DFT results

NaCuO2 (space group C2/m) by r²SCAN -> static ε_r 8
zinc-blende CdS (space group F-43m), -1.5% biaxial strain in the (111) plane by GGA-PBE (remark: doubtful) -> static ε_r 10; vs experiment: unstrained CdS (wurtzite, P63mc): static permittivity = 9.12 (one of two values listed)
Y2AsO3F3 (space group P-1) by r2SCAN+D4 -> static ε_r 8
TiSnO4 (space group P2/c) by GGA-PBEsol -> static ε_r 28
Ca13Mg8Te7O42 (space group Cm) by r²SCAN -> static ε_r 19
CsTlCl2 (space group Fm-3m) by r2SCAN+rVV10 -> static ε_r 21
MgBe2P2 (space group P-3m1), -1.6% axial strain in the [11-20] direction by DFT-LDA -> static ε_r 16
Na2SiO3 (space group Cmc2_1), +2% biaxial strain in (010), no Poisson relaxation by GGA-PBEsol -> static ε_r 6
zinc-blende BP (space group F-43m), +2.4% biaxial strain in the (001) plane, other dimensions held by GGA-PBE -> static ε_r 9; vs experiment: unstrained BP (F-43m): static permittivity = 11
ThNBr (space group P4/nmm) by GGA-PBEsol (remark: doubtful: it relaxed to a cell whose proportions differ from the given one's by over 8%) -> static ε_r 21
B2 CsCl, +1% biaxial strain in (111), no Poisson relaxation by GGA-PBEsol -> static ε_r 9; vs experiment: unstrained CsCl (Pm-3m): static permittivity = 7.2 (table mostly at 300 K)
HgGaAlSe4 (space group I-4) by r2SCAN+rVV10 -> static ε_r 12
C (space group Fd-3m), -0.5% axial strain in the [110] direction by r²SCAN -> static ε_r 6; vs experiment: unstrained C (diamond, Fd-3m): static permittivity = 5.7 (dc)
CsSrF3 (space group Pm-3m) by r²SCAN -> static ε_r 24
GeSi3O8 (space group C2/m), +1% biaxial strain in the (100) plane by GGA-PBEsol -> static ε_r 12
HfPtSi (space group F-43m) by GGA-PBE -> static ε_r 19
NaSr2IO6 (space group R-3) by r2SCAN+rVV10 -> static ε_r 12
GaAlAs2 (space group P-4m2), on the lattice of GaAlP2 by GGA-PBEsol (remark: doubtful) -> static ε_r 12
SrPb3O6 (space group R3) by r²SCAN -> static ε_r 27
ZrGeO4 (space group P-42_1m) by GGA-PBE -> static ε_r 42
KSbP2Se6 (space group P2_1) by r2SCAN+rVV10 -> static ε_r 12
NaMgBO3 (space group C2/c) by GGA-PBEsol -> static ε_r 8
KLaO2 (space group R-3m) by r²SCAN -> static ε_r 18
BaThF6 (space group P-6m2) by r²SCAN -> static ε_r 27
K2NbO3(OH) (space group Cc) by r²SCAN -> static ε_r 64
CsRb3F4 (space group Pm-3m) by GGA-PBEsol -> static ε_r 8
Ba2AlTaO6 (space group Fm-3m) by r²SCAN -> static ε_r 24
Cs2NaInF6 (space group Fm-3m) by r2SCAN+rVV10 -> static ε_r 6
Cd2Zn2S3Se (space group P3m1) by GGA-PBE (remark: doubtful) -> static ε_r 11
InF3 (space group Pm-3m) by GGA-PBE -> static ε_r 6
LiNbRhIn (space group F-43m) by r²SCAN -> static ε_r 39
AgC4N3 (space group R-3c) by r²SCAN -> static ε_r 6